## Li2CrVO4 (C2/m)
r2SCAN+U results
upper limit of the phonon spectrum: 687 cm^-1
maximum ω$_{LO}$(Γ): 679 cm^-1
average phonon frequency ⟨ω⟩: 386 cm^-1
first-moment Debye temperature: 741 K
largest frequency gap in the phonon band structure: 0 cm^-1
ZPE: 71.9 meV atom⁻¹

## BiTeY$_2$ (R$\bar{3}$m)
r2SCAN+rVV10 results
single-crystal elastic constant C11: 110 GPa
single-crystal elastic constant C12: 32.5 GPa
single-crystal elastic constant C13: 48.6 GPa
single-crystal elastic constant C33: 92.4 GPa
single-crystal elastic constant C44: 54.8 GPa
single-crystal elastic constant C14: 23.0 GPa

## Y(SeO3)F (P21/m), interstitial H
HSE06 results
donor level (0/1+) above E$_v$: 2.84 eV
donor level (0/1+) below E$_c$: 2.66 eV
acceptor level (1-/0) above E$_v$: 3.19 eV
acceptor level (1-/0) below E$_c$: 2.31 eV

## P63/mmc Re(10-10) on Fm-3m BaS(100)
r2SCAN+rVV10 results
shortest nearest-neighbor distance across the interface: 2.46 Å
interface dipole barrier: 2.51 eV

## Hf2TiO6 (Pbcn), (310) surface
r2SCAN+U results
surface energy σ: 1.49 J/m2

## HfZrO4, B migration by the interstitial mechanism, ordered ferroelectric, charge -1
r2SCAN results
remark: this method missed its lab check
migration energy barrier in the [0 0 1] direction: 1.51 eV

## TaVGe (P4/nmm)
r2SCAN results
d ln M/d ln V: 15.8
bulk modulus (K): 195 GPa

## Au$_4$In$_2$Y$_3$ (Amm2)
r2SCAN results
resistivity–mean free path product along the worst axis: 44.2 ×10⁻¹⁶ Ω m²

## cubic BAs (F-43m), +3% uniaxial strain along [001]
HSE06 results
mean atomic volume: 13.8 Å3/atom
measured: unstrained BAs (F-43m): volume = 13.63 Å³/atom (diffraction)

## GaGeMn (I4/mmm)
r2SCAN results
occupation n_3d per Mn atom: 5.8
barycentre of the filled part of the Mn 3d band referenced to the Fermi energy: -2.63 eV
occupation n_4s per Ga atom: 1.2
barycentre of the filled part of the Ga 4s band referenced to the Fermi energy: -6.84 eV
occupation n_4p per Ga atom: 2.1
barycentre of the filled part of the Ga 4p band referenced to the Fermi energy: -4.36 eV

## MgHgZn2Se4 (I-42m)
r2SCAN + SOC results
intrinsic electron or hole concentration at 900 K: 5.1e+15 per cm³

## Ag$_2$YZn$_2$ (I4/mmm), under biaxial strain of -1.2% in the (110) plane
PBEsol results
remark: without LO-TO splitting
top zone-centre optical mode: 251 cm^-1

## BeCu$_2$GeTe$_4$ (I$\bar{4}$), electron carriers
HSE06 + SOC results
thermopower at 900 K for a doping level of 1e+18 cm⁻³: -126 μV K⁻¹
thermopower at 900 K for a doping level of 1e+19 cm⁻³: -338 μV K⁻¹
thermopower at 900 K for a doping level of 1e+20 cm⁻³: -199 μV K⁻¹
thermopower at 900 K for a doping level of 1e+21 cm⁻³: -84 μV K⁻¹

## barium hexafluoronickelate(IV) (BaNiF$_6$) (R$\bar{3}$m), (11$\bar{2}$0) surface plane, top layer 2 F, then BaNiF$_2$
r2SCAN+U results
E$_{SS}$ − E$_V$ (filled surface states): 0.18 eV
isotropic part of the surface stress tensor (positive for tension): 0.6 N/m

## Co$_6$Ti$_5$Zr (Cmmm)
r2SCAN results
occupation n_4d per Zr atom: 3.3
barycentre of the filled part of the Zr 4d band referenced to the Fermi energy: -2.71 eV
occupation n_3d per Ti atom: 2.9
barycentre of the filled part of the Ti 3d band referenced to the Fermi energy: -2.29 eV
occupation n_3d per Co atom: 7.8
barycentre of the filled part of the Co 3d band referenced to the Fermi energy: -2.62 eV

## Ag$_4$Mg$_2$Zn (Cmmm)
r2SCAN results
real relative permittivity (n² − k²) at 633 nm: -16
Im(ε) at 633 nm: 7.0

## AgAl$_2$V (P4/mmm)
r2SCAN results
resistivity–mean free path product along the worst axis: 40.8 ×10⁻¹⁶ Ω m²

## AsI$_2$O$_4$Pb$_2$Sb (Amm2)
vdW-DF3-opt1 results
mean atomic volume: 21.0 Å3/atom

## Ba$_2$LaPd$_4$Sn$_3$ (P$\bar{4}$m2)
r2SCAN results
formation enthalpy: -0.80 eV per atom

## NbSe$_8$Ti$_3$ (R$\bar{3}$m)
r2SCAN+rVV10 results
mean atomic volume: 22.6 Å3/atom

## C$_6$H$_8$F$_5$NS (P$\bar{1}$)
r2SCAN+rVV10 results
E_above_hull: 294 meV atom⁻¹
E$_{coh}$ per atom: 4.32 eV per atom
density: 1.80 g cm⁻³

## Ca2Cu3GaGe4 (P-4m2)
r2SCAN results
Fermi-level DOS projected onto Ca 3d orbitals (per eV per Ca atom): 0.17
Fermi-level DOS projected onto Cu 3d orbitals (per eV per Cu atom): 0.10
Fermi-level DOS projected onto Ga 4s orbitals (per eV per Ga atom): 0.012
Fermi-level DOS projected onto Ga 4p orbitals (per eV per Ga atom): 0.061
Fermi-level DOS projected onto Ge 4s orbitals (per eV per Ge atom): 0.036
Fermi-level DOS projected onto Ge 4p orbitals (per eV per Ge atom): 0.30

## BaNiZn$_3$ (Pm$\bar{3}$m)
r2SCAN results
Drude plasma frequency: 2.72 eV
Fermi velocity v$_F$ (rms): 4.60 ×10⁵ m/s
product of resistivity and mean free path: 33.8 ×10⁻¹⁶ Ω m²

## KGeNbO5 (Pna21)
at 0 K, r2SCAN results
largest clamped electro-optic coefficient: 24.92 pm/V
clamped (n³r)_max: 174.0 pm/V
maximum clamped n³r/ε (ε along the applied field): 7.24 pm/V

## Y2C3N6 (P-1), Pd substituting for Y, 1 in 6
r2SCAN results
net spin magnetic moment per cell: 0.999 Bohr magnetons
highest spin magnetic moment among all atomic sites: 0.570 Bohr magnetons

## hexagonal Rb3Sb (P63/mmc), Sr on Rb's site, site 2b at 0 0 0.25
HSE06 results
donor level (0/1+) above E$_v$: 0.63 eV
donor level (0/1+) below E$_c$: 0.02 eV

## ordered ZrI$_{0.5}$Br$_{2.5}$ (Amm2)
r2SCAN+rVV10 results
mean net atomic charge of Zr from Bader analysis: 1.82 e
mean net atomic charge of I from Bader analysis: -0.51 e
mean net atomic charge of Br from Bader analysis: -0.63 e

## AgCsF$_2$ (Cmcm)
r2SCAN shifted to the HSE06 gap results
refractive index n along [100] at λ = 589 nm: 1.67
refractive index along the b axis at 589 nm: 1.66
refractive index at 589 nm for light polarized along c: 1.69

## RuP$_2$ (010)/rhombohedral Ga$_2$O$_3$ (0001) heterojunction
r2SCAN+rVV10 with HSE06 band edges results
hole barrier from RuP$_2$ into Ga$_2$O$_3$: 1.01 eV
electron barrier from Ga$_2$O$_3$ into RuP$_2$: -2.58 eV

## CuMg$_5$ (C2/m)
r2SCAN results
bare Drude plasma energy: 7.05 eV
lowest principal unscreened plasma frequency: 6.74 eV
energy of the lowest plasmon mode: 11.27 eV
localised surface plasmon Q factor (−ε$_1$/ε$_2$) for 633 nm light: 2.2
α$_s$ (opaque sample): 14 %
visible light transmittance of a 10 nm film: 22 %

## MgRuSc$_2$ (P4/mmm)
r2SCAN results
bare Drude plasma energy: 3.50 eV
lowest principal unscreened plasma frequency: 2.90 eV
energy of the lowest plasmon mode: 12.21 eV
localised surface plasmon Q factor (−ε$_1$/ε$_2$) for 633 nm light: 0.08
α$_s$ (opaque sample): 44 %
visible light transmittance of a 10 nm film: 27 %

## C$_6$H$_2$B$_2$Cl$_2$Se$_4$ (P$\bar{1}$)
r2SCAN+D4 results
remark: doubtful
orientationally averaged effective hole mass (harmonic average): 3.178 mₑ